DFT results

Compound; Symmetry; Case; measured; Method; Remark; Result
Mg4B6O12S; I-43m; -; -; r2SCAN; -; "Frohlich constant for electrons 2.16; polaron binding energy for electrons 185 meV; effective mass of the electron polaron 0.77 m0; hole–LO-phonon Fröhlich coupling α_h 4.85; E_b (hole polaron) 435 meV; m_pol (holes) 11 m0"
Sn6Ni6Sr; Immm, #71; -; -; r2SCAN; -; "shortest Ni–Sn distance 2.64 Å; Sn–Sn nearest-neighbor distance 2.80 Å; shortest Sr–Sn distance 2.94 Å"
Os2CuF12; P-1, #2; -; -; HSE06; -; calculated direct band gap 3.41 eV
indium nitrate; Cc, #9; -; -; r2SCAN; -; bulk modulus B_0 12 GPa
R-phase bismuth ferrite; -; -; highest zone-centre phonon = 598.84 cm⁻¹ (R3c, E mode, highest Raman-active mode); r2SCAN; without LO-TO splitting; highest phonon wavenumber at q = 0 (without LO–TO splitting) 630 1/cm
L12 Pd3Fe; Pm-3m, #221; +4.5% biaxial strain in the (110) plane, other dimensions held; Pd3Fe (Pm-3m): ordered moment = 3 μB (for Fe, a preliminary value, reduced to 0 K, by neutron diffraction, on an ordered as-cast sample); LDA; -; "electronic density of states near the Fermi level (within about 0.2 eV) 1.165 states/eV per atom; ⟨v_F⟩ 2.527 10⁵ m/s; spin polarisation near the Fermi level -56.01 %; largest single-site spin moment (m_max) 3.207 Bohr magnetons; strain energy 74.23 meV per atom; avg. in-plane stress (+ = tension) 17.44 GPa"
manganese aluminum; R-3m, #166; -; -; r2SCAN; -; "Mn–Mn nearest-neighbor distance 2.53 Å; shortest Mn–Al distance 2.57 Å"
Y3FeNi2; P4/mmm; -; -; r2SCAN; -; electronic density of states near the Fermi level (within about 0.2 eV) 0.612 states/eV per atom